{"formula": "Sn2O3", "sg": "C2/m, no. 12", "xc": "r²SCAN+rVV10", "remark": "without LO-TO splitting", "highest Γ-point phonon frequency [cm^-1]": 686}
{"formula": "Al2Mg3Se6", "sg": "R-3m, no. 166", "xc": "derived from diffusion Monte Carlo on cohesion (with LDA's fixed nodes) and from the RPA on formation and cohesion (on r²SCAN's orbitals)", "RPA underbinding in the cohesive energy [eV/atom]": 0.23}
{"formula": "TcCe3I3", "sg": "P21/m, no. 11", "xc": "r²SCAN+rVV10", "site-projected magnetic moment of Tc [μ_B]": -0.14}
{"formula": "Cu6Sn5", "sg": "C2/c", "xc": "r2SCAN meta-GGA", "linear thermal expansion coefficient α_a at room temperature [ppm/°C]": 17.0, "thermal expansion coefficient along the b axis at room temperature [ppm/°C]": 17.1, "α_c(300 K) [ppm/°C]": 21.0, "observed": "linear thermal expansion coefficient 16.3 10⁻⁶/K (polycrystal, 293 K, push-rod dilatometry from -50 to 200 C)"}
{"formula": "Ag3AsSe3", "sg": "R3c", "xc": "DD-RSH-CAM with spin-orbit coupling", "theoretical VBM–CBM gap [eV]": 1.45}
{"formula": "InGeTe3", "sg": "R-3", "xc": "r²SCAN+rVV10", "rms displacement of In along c at 298 K [Å]": 0.169, "rms vibrational amplitude of indium in a direction perpendicular to c at 298 K [Å]": 0.120, "rms displacement of Ge along c at 298 K [Å]": 0.146, "rms vibrational amplitude of germanium in a direction perpendicular to c at 298 K [Å]": 0.103, "rms displacement of Te along c at 298 K [Å]": 0.139, "rms vibrational amplitude of tellurium in a direction perpendicular to c at 298 K [Å]": 0.114}
{"formula": "Cd5ZnSSe5", "sg": "P3m1", "xc": "TM", "CBM effective mass [m0]": 0.09}
{"formula": "CaFrP", "sg": "P4/nmm, no. 129", "xc": "r²SCAN+rVV10", "formation energy per atom [eV/atom]": -0.97}
{"formula": "Sr3SiO", "sg": "Imma, no. 74", "xc": "r²SCAN+rVV10", "m*_h,∥c [m0]": 0.16, "a-axis hole mass m_h,a [m0]": 0.19, "hole effective mass along the b axis [m0]": 0.26}
{"formula": "Im-3m W(100) on Pnma Co2Si(100)", "xc": "r²SCAN+rVV10", "interfacial work of separation [J/m^2]": 6.57, "shortest interfacial contact distance [Å]": 2.33, "contact potential across the interface [eV]": 0.252}
{"formula": "Ac3GeSe2", "sg": "Immm, no. 71", "xc": "r²SCAN+rVV10", "average interband ε₂ between 800 and 2500 nm": 3.4}
{"formula": "NiLi6H8", "sg": "Fm-3m, no. 225", "xc": "r2SCAN meta-GGA", "CBM effective mass [m0]": 0.58}
{"formula": "VTiAc2O6", "sg": "P21/c, no. 14", "xc": "r²SCAN+U", "mean atomic volume [Å³/atom]": 12.9}
{"formula": "Mn2Co2MgO8", "sg": "Imm2, no. 44", "case": "temperature: 300, mass of: Mg, mass: 200.0", "xc": "Boltzmann equation in r²SCAN+U, with Mg's mass set to 200", "r2SCAN+U BTE mode-averaged phonon linewidth normalized by frequency at room temperature with mass substitution on one element [%]": 0.44, "κ_C/(κ_P + κ_C) at room temperature (phonon BTE, r2SCAN+U, mass substitution on one element) [%]": 0.75, "relative contribution of four-phonon processes to the scattering of heat-carrying modes at room temperature, from the r²SCAN+U Boltzmann transport equation with the atomic mass of one element modified [%]": 1.8, "phonon mean free path at 50% cumulative lattice thermal conductivity at room temperature (BTE, r2SCAN+U, one element's mass changed) [nm]": 95.8}
{"formula": "TaVF6", "sg": "R-3m", "xc": "r²SCAN+U", "D_calc [g/cc]": 4.37}
{"formula": "AuRh5Mg6", "sg": "Cmmm, no. 65", "xc": "r2SCAN meta-GGA", "D_calc [g/cc]": 7.88, "decomposition energy (negative if stable) [meV atom⁻¹]": 0, "cohesive energy [eV/atom]": 3.93, "N(E_F) [per eV per atom]": 0.40}
{"formula": "MgTe", "sg": "P42/mnm", "case": "+0.5% uniaxial strain along [100]", "xc": "TASK", "median energy of optical transitions [eV]": 7.214}
{"formula": "BiSc4P2", "sg": "Cmcm, no. 63", "xc": "r2SCAN meta-GGA", "average Bader volume per Sc atom [Å3]": 13.3, "average Bader volume per Bi atom [Å3]": 41.3, "average Bader volume per P atom [Å3]": 29.2}
{"formula": "amorphous (SiO2)0.494(Al2O3)0.235(HfO2)0.272", "xc": "r²SCAN with HSE06's shift", "remark": "a learned potential made the glass", "theoretical band gap energy by the Tauc method [eV]": 6.163, "refractive index at a wavelength of 633 nm": 1.694}
{"formula": "Ca3Mg2Cu2As4", "sg": "P-3m1", "case": "holes", "xc": "HSE06 with spin–orbit coupling", "Seebeck coefficient S at room temperature and doping concentration 1e+18 cm⁻³ [μV/K]": 373, "Seebeck coefficient S at room temperature and doping concentration 1e+19 cm⁻³ [μV/K]": 188, "Seebeck coefficient S at room temperature and doping concentration 1e+20 cm⁻³ [μV/K]": 73}
{"formula": "Pm-3m TbMg(100)/I4/mcm Ir3Si(001) junction", "xc": "r²SCAN+rVV10", "interfacial work of separation [J/m^2]": 4.78, "shortest interfacial contact distance [Å]": 2.75, "contact potential across the interface [eV]": -2.43}
{"formula": "Pd2ScLa", "sg": "R-3m, no. 166", "xc": "r2SCAN meta-GGA", "formation energy per atom [eV/atom]": -0.80}
{"formula": "CdSeO4", "sg": "Cmcm, no. 63", "xc": "r2SCAN meta-GGA", "D_calc [g/cc]": 4.935, "mean nearest-neighbour distance [Å]": 1.744, "unit cell dimension a [Å]": 5.635, "b-axis length [Å]": 8.442, "c [Å]": 7.226, "mean bond length between the Cd site and its 6 nearest neighbours [Å]": 2.303}
{"formula": "Zr2AlSi", "sg": "Amm2", "case": "(001) surface, slab: large", "xc": "r2SCAN meta-GGA", "OH adsorption energy (r2SCAN) [eV]": -2.03}